DFT results

According to G₀W₀@r2SCAN (with r2SCAN's spin-orbit coupling added), Na2TeI6 (R-3) has a calculated minimum direct band gap (G0W0+SOC) of 2.91 eV and a calculated minimum direct gap minus fundamental gap from G0W0 with spin-orbit coupling of 0.14 eV. Experiment gives Br4 K2 Pd1 (P4/mmm) an optical gap of 1.82 eV (single crystal, 8 K, optical absorption). At the DFT (PBE) level, Br4 K2 Pd1 (P4/mmm, no. 123) shows a calculated Eg of 1.1 eV. According to DFT (PBEsol), Cd2 Mg1 S2 Se1 (I4̄m2, no. 119) has an average volume per atom of 25 A^3/atom. At the DFT (PBE) level, W2IrB (Cmcm) shows a net spin moment of 0.0 μB/atom. At the r2SCAN meta-GGA level, ZrFeCo (Imma) shows a formation energy per atom of -0.2 eV atom⁻¹. At the r2SCAN+rVV10 level, ThFe2P2 (I4/mmm) shows a largest site-resolved magnetic moment of 0.78 μ_B, a saturation magnetisation μ_0M_s of 0.00 T, an absolute value of the spin polarization at EF of 0.0 % and a min(E_non-FM) − EFM of -159 meV per magnetic atom. At the r2SCAN meta-GGA level, Ca5 Cd4 Ni1 (P1̄, no. 2) shows a net spin moment of 0.0 μB/atom. Measurements on TaPt2 (Cmcm) find a volume of 15.90 Å³/atom (diffraction). At the r2SCAN+rVV10 level, TaPt2 (Immm) shows an average volume per atom of 16 A^3/atom. In the lab, LiAl (Fd-3m) shows a resistivity of 10 μΩ cm (NaTl type, approximate value). At the r2SCAN meta-GGA level, NaTl-type LiAl shows an electron-phonon resistivity at 300 K of 39 uOhm cm. According to r2SCAN meta-GGA, NaTiCl5 (P1) has a net spin moment of 0.0 μB/atom. At the r2SCAN+rVV10, from the elastic constants level, GeAs2Te4 (R-3m) shows a compressional wave speed in the polycrystal of 3.50 km s⁻¹, a S-wave velocity VS of the polycrystalline aggregate of 2.11 km s⁻¹ and a Debye temperature θD calculated from elastic constants of 222 K. Measurements on unstrained PbSe (Fm-3m) find a zone-centre TO phonon of 44 cm⁻¹ (300 K). At the DFT (PBEsol) level, rocksalt PbSe (uniaxially strained by +3% along [001]) (remark: without LO-TO splitting) shows a maximum zone-center phonon frequency (no LO-TO splitting) of 56 1/cm.